DFT results

As measured, BN (hexagonal layered, P63/mmc) has a smallest direct gap of 6.36 eV (film, 300 K, photocurrent excitation spectroscopy). LDA gives r-BN a calculated min. direct gap of 4.561 eV.
r2SCAN+rVV10 predicts that orthorhombic AgCeBaSe3 (#63) has an energy above the convex hull of 0.0 meV per atom, a cohesive energy of 4.80 eV per atom and a ρ of 6.11 g/cc.
a dielectric-dependent hybrid + SOC predicts that the β-Al1.25In0.25Ga0.5O3/β-AlGaO3 heterojunction on β-Ga2O3(−201) has a ΔEc (second layer relative to the first layer) of 0.030 eV, a calculated Eg(first layer) of 5.958 eV and a calculated Eg(second layer) of 6.054 eV.
r2SCAN gives orthorhombic Sn2PtSr (#63) a reflectivity at 450 nm of 47 %, a reflectivity at 550 nm of 46 %, a reflectivity at 633 nm of 42 % and a reflectivity at 650 nm of 43 %.
r2SCAN predicts that monoclinic PdSmKO3 (#12) has a dimensionless Fröhlich coupling strength for electrons of 2.49, an electron polaron binding energy of 119 meV and a mean LO phonon frequency ωLO of 45 meV.
r2SCAN gives orthorhombic Lu2KF7 (#65) a hole mass along the a-axis of 6.3 m_0, a hole effective mass along [001] of 6.6 m_0 and a hole effective mass along [010] of 7.2 m_0.
r2SCAN predicts that Ca2Sc6O (Fm-3m) has a ρ of 2.757 g/cc, a nearest-neighbor distance averaged over all atoms of 2.517 Å, an a-axis length of 9.588 Å and an avg. NN distance at the Ca site (12 neighbors) of 3.392 Å.
r2SCAN gives cubic Fe2Mn3 (#213) a logarithmic volume derivative of the magnetic moment of 1.03 and a K of 85.4 GPa.
r2SCAN gives a neutral Sr vacancy in SrSnS3 (Pnma) (Sr-rich) a change in total magnetic moment of 0.0 μ_B.
r2SCAN gives wurtzite GaP (P63mc) (at 300 K) a frequency at 50% cumulative lattice thermal conductivity of 66 cm-1 and a frequency at 90% cumulative lattice thermal conductivity of 113 cm-1.
r2SCAN+U gives monoclinic MnCo2Na3O6 (#12) an energy above the convex hull of 39 meV per atom and a ρ of 4.78 g/cc.
r2SCAN predicts that triclinic Cr13Mn2S20 (#2) has a DOS at EF of 0.12 per eV per atom.
r2SCAN gives orthorhombic NbScO4 (#65) (remark: has imaginary modes) a largest imaginary phonon frequency of -131 cm-1, a largest phonon frequency in the Brillouin zone of 845 cm-1 and a frequency of the highest longitudinal optical (LO) mode at the Γ point of 841 cm-1.
r2SCAN+U+rVV10 predicts that tetragonal FeCuCs2Br6 (#139) has an energy above the convex hull of 48 meV per atom and a ρ of 4.96 g/cc.
r2SCAN predicts that orthorhombic perovskite RhPrO3 (300 K) has a median phonon mean free path for heat conduction of 28 nm, a median group velocity of heat-carrying phonons of 2.8 km/s and a median relaxation time of heat-carrying phonons of 10 ps.
r2SCAN+rVV10 gives tetragonal RuCoSe2 (#115) a strain ε of the layer when freed from the bulk of -0.2 %, a d_interlayer (bulk) of 5.36 Å and a shortest interatomic distance between layers of 3.68 Å.
r2SCAN gives monoclinic La3Cs3TeS5 (#8) an enthalpy of formation of -2.09 eV per atom.
r2SCAN predicts that Se replacing Ag in delafossite InAgO2 (1-in-16 replacement) has a ΔE_sub of 0.92 eV.
r2SCAN predicts that MgNb2Co2 (P4/mbm) has an average interband ε₂ between 800 and 2500 nm of 39.
a dielectric-dependent hybrid + SOC gives the Pb0.5Sr0.5TiO3/Pb0.5Sr0.5HfO3 heterojunction on NdScO3(001) a ΔEv (first layer relative to the second layer) of 0.080 eV, a calculated Eg(first layer) of 2.633 eV and a calculated Eg(second layer) of 4.104 eV.
r2SCAN+rVV10 gives KSbTe2 (R-3m) an enthalpy of formation of -0.61 eV per atom.
r2SCAN+rVV10 predicts that cubic CaO (100)/rock-salt HoN (100) has an interface separation energy of 2.27 J/m², a closest atomic contact across the interface of 2.39 Å and an interfacial dipole energy of -1.34 eV.
M06-SX predicts that Al4SeS3 (Cm) (on the lattice of Ga4SeS3) has a calculated E_gap of 2.01 eV.
r2SCAN gives cubic Ir4Sr3Si4 (#217) a reflectivity at 450 nm of 32 %, a reflectivity at 550 nm of 37 %, a reflectivity at 633 nm of 39 % and a reflectivity at 650 nm of 39 %.